First-principles data

| crystal | space group | system | functional | remark | result | observed |
|---|---|---|---|---|---|---|
| orthorhombic VZn | Cmme | treated as non-magnetic | r2SCAN | - | volume 13.6 Å³/atom | - |
| face-centered cubic Pt(110) contact to tetragonal Ag2BaGeS4(100) | - | - | r2SCAN+rVV10 with HSE06 band edges | this method failed a lab check: a barrier's change between two metals on one substrate | electron barrier 1.27 eV; hole barrier 0.360 eV | - |
| L12 ZrRh3 | - | - | LDA | - | isotropic shear modulus 132 GPa; isotropic Young's modulus 338 GPa; isotropic Poisson's ratio 0.280; elastic constant C11 378 GPa; elastic constant C12 195 GPa; elastic constant C13 195 GPa | - |
| orthorhombic LiYb2F7 | Cmm2 | - | r2SCAN | - | electron mass (along c) 12 m_e | - |
| monoclinic CsReO4 (cesium perrhenate) | P2_1/c | - | PBE0 | - | energy of formation -1.89 eV/atom | CsReO4 (Pnma): formation enthalpy = -1104 kJ/mol (evaluated thermochemical data) |
| monoclinic MgRhSn3 | C2/m | - | r2SCAN | - | energy of formation -0.24 eV/atom | - |
| K2AgAs3Se6 | P21/c | K vacancy, site 4e at 0.08 0.12 0.24, in the growth that favours it most | r2SCAN+rVV10 with HSE06 band edges | - | formation energy with Fermi level at valence band top (charge 0) 1.27 eV; formation energy with Fermi level at valence band top (charge -1) 1.46 eV | - |
| cubic HfOS (hafnium oxysulfide) | P2_13 | - | r2SCAN+rVV10 | - | theoretical least direct gap 3.98 eV | - |